Calculated properties

With r²SCAN+rVV10 with HSE06 band edges, we obtain for ZrB2(10-11)/MgO(100) (remark: this method failed a lab check: a barrier's change between two metals on one substrate) a Schottky barrier Φ_n of 3.06 eV and a Schottky barrier Φ_p of 3.63 eV.
With r2SCAN, we obtain for a silver atom occupying a cadmium lattice site in Cd1 Pb3 S1 Se3 in #1 (1 in every 4 substituted) a lattice parameter along the a axis of 4.243 Å, a cell parameter along the b axis of 7.318 Å, a lattice constant c of 7.351 Å, a ⟨d_NN⟩ (dopant site, 6-fold coordination) of 2.911 Å and a ΔV_atom/V_atom of -0.903 %.
Calculations on K2 O8 P2 V1 in #100 with r²SCAN+U yield an average vanadium spin moment with its induced spin polarisation included of 1 μB.
With vdW-DF-C09, we obtain for Pt1 S1 Te1 in #216 a calculated E_g of 0.66 eV.
With r2SCAN, we obtain for Ge1 Zr2 in #189 a dω/dP of the highest-frequency phonon of 2.8 cm-1/GPa, a −∂ln ν/∂ln V for the topmost phonon mode of 1.27, a smallest Gruneisen parameter of phonon modes at 50 cm-1 and above of 0.7 and a K_0 of 127 GPa.
Calculations on electrons as charge carriers in O2 Rb1 Sm1 in #166 with HSE06 yield a maximum power factor divided by relaxation time at 300 K of 11 ×10¹⁰ W/(m K² s), a maximum power factor divided by relaxation time at 600 K of 31 ×10¹⁰ W/(m K² s) and a maximum power factor divided by relaxation time at 900 K of 58 ×10¹⁰ W/(m K² s).
With r2SCAN, we obtain for Bi1 Ga1 O4 in #65 a bismuth 6s density of states at the Fermi energy per eV per bismuth atom of 0.001, a bismuth 6p density of states at the Fermi energy per eV per bismuth atom of 0.00, a gallium 4s density of states at the Fermi energy per eV per gallium atom of 0.00, a gallium 4p density of states at the Fermi energy per eV per gallium atom of 0.00 and an oxygen 2p density of states at the Fermi energy per eV per oxygen atom of 0.012.
With r2SCAN, we obtain for ordered Hf0.5Zr0.5O2 in #65 a mass-specific heat capacity at 300 K of 0.349 J g⁻¹ K⁻¹.
Calculations on Ir2 Sc3 Si4 in #62 with r2SCAN yield a minimum iridium–silicon bond distance d_min of 2.35 Å, a shortest Si–Si bond length of 2.40 Å and a minimum scandium–silicon bond distance d_min of 2.64 Å.
With PET-OMat-S (machine-learned potential), we obtain for Ru4 Ti5 W1 in #123 a lowest zone-centre optic mode frequency (negative when imaginary) of 62.11 cm^-1.
With HSE06, we obtain for Mo1 O6 Y2 in #15 a calculated E_g of 3.65 eV.
Calculations on ordered TaW0.8Mo0.2 in #123 with r2SCAN yield a density of states at the Fermi level with spin-orbit coupling of 0.76 per eV per atom.
With MEAM (force field), we obtain for Ca3 Mg1 in #63 (+1.5% uniaxial strain parallel to [001]) an E_strain of 0.783 meV/atom and an axial stress under uniaxial loading (tensile positive) of 0.437 GPa.
Calculations on ScPtZn11 in C2/m with r2SCAN yield a Fermi-level density of states of 0.34 per eV per atom.
With HSE06, we obtain for the (010) surface of Gd3BiO7 in P-1 (ending in 3 O over Gd, from the bulk band edges) a valence band maximum below the vacuum level of 6.83 eV.
With r²SCAN+rVV10, we obtain for C26H14Cl2N2O4 in #2 a carbon 2p occupation number per atom of 2.5, a barycentre of the filled part of the C 2p band referenced to the valence band edge E_v of -5.78 eV, a hydrogen 1s occupation number per atom of 0.6, a barycentre of the filled part of the H 1s band referenced to the valence band edge E_v of -7.22 eV, an oxygen 2p occupation number per atom of 4.6 and a barycentre of the filled part of the O 2p band referenced to the valence band edge E_v of -3.83 eV.
With r2SCAN, we obtain for Ba1 Ni5 Sb3 in #63 an average net Bader charge per Ba atom of 1.26 e, an average net Bader charge per Ni atom of -0.17 e and an average net Bader charge per Sb atom of -0.13 e.
Calculations on Au1 Sc1 in #51 with r2SCAN yield a volume per atom of 19.4 Å³/atom. Experiment gives Au1 Sc1 (Pm-3m) a volume of 19.14 Å³/atom (diffraction).
Calculations on an oxygen monovacancy in orthorhombic La2TiO5 (Wyckoff 4c, x = 0.26, y = 0.25, z = 0.38) with r²SCAN with HSE06 band edges (remark: further charges may be stable) yield a no-phonon line energy for hole trapping by the defect in charge state +1 of 4.04 eV, a d_FC (hole capture, initial charge state +1) of 1.22 eV, an average phonon energy for hole capture in charge state +1 of 55 meV, a lower-bound estimate of the Huang–Rhys parameter S for hole trapping in charge state +1 of 22.1, a ΔE_b (classical, nonradiative hole capture, q = +1) of 1.63 eV and a PL band maximum ħω_max for radiative capture of a VBM hole in charge state +1 of 2.82 eV.
With r²SCAN+rVV10, we obtain for CsKSb in Pnma a Debye average elastic wave velocity (v_m) of 1.56 km/s, a longitudinal sound velocity along the fastest direction of 3.05 km/s, a minimum sound velocity over all directions of 1.02 km/s, a longitudinal acoustic impedance of the polycrystalline aggregate of 10.0 MRayl and a Cahill–Watson–Pohl κ_L,min at T = 300 K of 0.25 W/(m K).
With r2SCAN, we obtain for Ta5Ru6Rh in Immm a modulus of rigidity of 104 GPa, a Young modulus of 277 GPa, a transverse contraction ratio of 0.33, a ρ of 14.5 g/cm³, a bulk modulus of 274 GPa and a universal anisotropic index of 0.17.
Calculations on Pb5 Se6 Sn1 in #12 with r²SCAN+rVV10 yield a zz component of the Sn electric-field-gradient tensor in its principal axis system of 0.163 ×10²¹ V/m² and a Sn-site field-gradient asymmetry parameter of 0.11.
Calculations on Cr2 O6 Sc1 Y1 in #146 with r²SCAN+U yield a highest spin moment in any atom-centred sphere of 2.41 μB.
With r2SCAN, we obtain for C2 Mn1 Y1 in #63 a ρ of 5.74 g/cm³, an energy relative to competing phases of 10 meV/atom, a cohesive energy of the solid of 5.99 eV/atom and a Fermi-level density of states of 0.18 per eV per atom.